At the r2SCAN level, Y₅Ag (#12) shows a magnetic moment of 0.20 μB per atom.
According to r2SCAN, Mn₄AlGe (#26) has a density of electronic states at εF of 0.68 per eV per atom.
At the HSE06 level, InGa2AsSb2 (P3m1) (-1.5% biaxial strain in the (10-10) plane) (remark: without LO-TO splitting) shows a highest optical phonon frequency at Γ of 231 cm-1.
According to HSE06, the Sr–Y complex (Sr_Zr–Y_Zr) in baddeleyite (ZrO₂) has a μ_spin(q = -3) of 0 μB.
At the r2SCAN level, Zr₂Pd₃ (#139) shows a second-order elastic constant C11 of 204 GPa, a second-order elastic constant C12 of 153 GPa, a second-order elastic constant C13 of 113 GPa, a second-order elastic constant C33 of 250 GPa, a second-order elastic constant C44 of 42.4 GPa and a second-order elastic constant C66 of 78.1 GPa.
According to r2SCAN, Zr₆MnAl₂ (#189) has a plasma energy of 2.41 eV, a Fermi-surface rms average of vF of 2.26 ×10⁵ m/s, a product of resistivity and mean free path of 20.9 ×10⁻¹⁶ Ω m², a minimum plasma frequency of 1.86 eV, a maximum plasma energy ħω_p of 3.23 eV and a product of resistivity and electron mean free path along the most favourable axis of 13.2 ×10⁻¹⁶ Ω m².
At the r2SCAN level, BaGa₂O₄ (#40) shows a Δa/a0 in percent at a ΔV/V0 of 1% of 0.41, an axial strain εb (%) at a volume strain of 1% of 0.16 and a percentage change in lattice constant c for a volume change of 1% of 0.44.
According to r2SCAN, tetragonal YPO₄ has an Eg (r2SCAN, no SOC) of 6.59 eV. Experiment gives it an optical gap of 8.55 eV (powder, 7 K, exciton peak in VUV luminescence excitation spectrum).
According to HSE06, Gd₄PdO₇ (#12) has a computed bandgap energy of 2.34 eV.
According to r²SCAN shifted to the HSE06 gap, Ce₂(CN₂)N₂ (#164) has a computed energy difference ΔE (absorption onset minus band gap) of 0.09 eV, a lowest photon energy with direct absorption coefficient α_dir ≥ 10 μm⁻¹ of 2.33 eV, an absorption coefficient at 589 nm from direct transitions of 0.00 per μm and an ideal PCE at 0.5 μm absorber thickness (direct transitions only) of 16.3 %.
According to r2SCAN, the (001) surface of Ir2Zn2Al (I4/mmm) has a surface energy of 1.03 J/m2.
At the r²SCAN+U level, Na4Li2Fe3(PO4)4 (P-1) (remark: the magnetic order is undecided) shows a max. atomic moment of 3.49 μB, a volume magnetization μ0M of 0.15 T and an energy of the lowest non-ferromagnetic order relative to the ferromagnetic state of -2 meV per magnetic atom.
At the r²SCAN + SOC level, CuGaCr₄Se₈ (#216) shows a Cu orbital moment for magnetization along the a axis of 0.006 μB and a Cr orbital moment for magnetization along the a axis of -0.004 μB.
According to RS-DDH, Hg substituting for Zn (site 1 of 3) in MgZn₃S₄ (#8) (1 in 12) has a computed max. energy gap near EF of 3.500 eV and a computed gap between the highest occupied and lowest unoccupied levels of 3.500 eV. When Zn0.75Mg0.25S (alloy, P63mc) is measured, the band gap is 3.95 eV (film, 300 K, optical transmission).
At the r²SCAN+rVV10 with HSE06 band edges level, the Al(001)/zinc blende-structured SiC(110) interface shows an electron Schottky barrier of 0.56 eV. In experiments on Al on SiC, the Schottky barrier for electrons is 1.3 eV (300 K, n-type, highest reported value).
According to optB86b-vdW, Mg₅TeSe₄ (#71) (remark: doubtful: it includes the strain energy of another functional's geometry) has an E_f of -1.20 eV per atom.